hybrid DFT (HSE06) run on CoFe(PO4)2 (P1) finished: calculated min. direct gap = 1.79 eV
hybrid DFT (HSE06) run on CuCrO4 (Imma) finished: calculated min. direct gap = 3.16 eV
hybrid DFT (HSE06) run on Ca(N3)2 (Fddd) finished: calculated min. direct gap = 4.77 eV
hybrid DFT (HSE06) run on RbLiGeBr4 (P21/m) finished: calculated min. direct gap = 3.51 eV, calculated E_gap with SO coupling = 3.48 eV
hybrid DFT (HSE06) run on Ag10Ge4O13 (P-1) finished: calculated min. direct gap = 1.21 eV
hybrid DFT (HSE06) run on Sr3Lu4O9 (R3) finished: calculated min. direct gap = 4.97 eV, calculated E_gap with SO coupling = 4.93 eV, calculated minimum vertical band gap in the presence of SOC = 4.93 eV
r2SCAN+U+rVV10 run on KCdFeCl5 (C2/c) finished: calculated min. direct gap = 3.02 eV
r2SCAN+rVV10 run on SrAl2Se4 (Cccm) finished: calculated min. direct gap = 3.71 eV
r2SCAN+U run on Cu2NpRuO8 (Cmmm) finished: calculated min. direct gap = 0.52 eV, calculated E_gap with SO coupling = 0.37 eV
hybrid DFT (HSE06) run on AgZn2InSe4 (Pmn21) finished: calculated min. direct gap = 1.60 eV
GW (G0W0@r2SCAN) run on MgInAlF6 (P312) finished: calculated min. direct gap = 7.53 eV, VBM quasiparticle weight Z = 0.84, spectral weight of the quasiparticle peak at the CBM = 0.86, calculated E_gap with SO coupling = 7.32 eV, calculated minimum vertical band gap in the presence of SOC = 7.51 eV
hybrid DFT (HSE06) run on Pd3SnO8 (P21/c) finished: calculated min. direct gap = 1.95 eV
hybrid DFT (HSE06) run on Cs3AlTi2O7 (C2/c) finished: calculated min. direct gap = 6.03 eV, calculated E_gap with SO coupling = 5.91 eV
hybrid DFT (HSE06) run on Bi3TaO8 (Pc) finished: calculated min. direct gap = 2.72 eV, calculated E_gap with SO coupling = 2.36 eV
hybrid DFT (HSE06) run on Dy3GaO6 (Cmc21) (remark: 4f levels left out) finished: calculated min. direct gap = 5.49 eV
hybrid DFT (HSE06) run on langasite-type Sr3Fe3TaSi2O14 finished: calculated min. direct gap = 4.32 eV, calculated E_gap with SO coupling = 4.11 eV
hybrid DFT (HSE06) run on C12H13N2O8V (P-1) finished: calculated min. direct gap = 4.45 eV, calculated E_gap with SO coupling = 4.40 eV
hybrid DFT (HSE06) run on AcTeCl (Pnma) finished: calculated min. direct gap = 1.94 eV, calculated E_gap with SO coupling = 1.70 eV, calculated minimum vertical band gap in the presence of SOC = 1.70 eV
hybrid DFT (HSE06) run on BeGaBO4 (R3) finished: calculated min. direct gap = 6.46 eV
hybrid DFT (HSE06) run on P2Se2O9 (Cc) finished: calculated min. direct gap = 4.43 eV, calculated E_gap with SO coupling = 4.38 eV
GW (G0W0@r2SCAN) run on Cd4TeSe3 (R3m) finished: calculated min. direct gap = 1.16 eV, VBM quasiparticle weight Z = 0.76, spectral weight of the quasiparticle peak at the CBM = 0.79, calculated E_gap with SO coupling = 0.90 eV, calculated minimum vertical band gap in the presence of SOC = 0.90 eV
hybrid DFT (HSE06) run on Ba2AgOsO6 (I4/m) finished: calculated min. direct gap = 1.24 eV
hybrid DFT (HSE06) run on CdZnSe2 (P-4m2) finished: calculated min. direct gap = 1.84 eV [expt.: CdZnSe2 (alloy, F-43m): band gap = 2.1 eV (experimental value quoted from Adachi's 2009 compilation)]
hybrid DFT (HSE06) run on NpH3 (Cmc21) finished: calculated min. direct gap = 1.34 eV
hybrid DFT (HSE06) run on LiYSnTe3 (Imm2) finished: calculated min. direct gap = 1.58 eV
hybrid DFT (HSE06) run on Cu2MgO4 (Pbcm) finished: calculated min. direct gap = 2.03 eV, calculated E_gap with SO coupling = 1.93 eV
hybrid DFT (HSE06) run on MgGeAs2 (I-42d) finished: calculated min. direct gap = 1.57 eV, calculated E_gap with SO coupling = 1.51 eV
r2SCAN+rVV10 run on C6H9N3O2 (P212121) finished: calculated min. direct gap = 4.86 eV
r2SCAN+rVV10 run on Sr2HgO2At2 (C2/m) finished: calculated min. direct gap = 2.85 eV, calculated E_gap with SO coupling = 1.80 eV, calculated minimum vertical band gap in the presence of SOC = 2.19 eV
DFT (r2SCAN) run on Rb2K3TcO6 (C2/m) finished: calculated min. direct gap = 1.95 eV
G0W0@r2SCAN, plus r2SCAN's shift by spin-orbit coupling run on BaZnOS (Cmcm), on the r2SCAN structure finished: calculated min. direct gap = 4.19 eV
HSE06, corrected for spin-orbit coupling run on CsCl-type TlBr (Pm-3m) finished: calculated min. direct gap = 2.46 eV [expt.: smallest direct gap = 3.02 eV]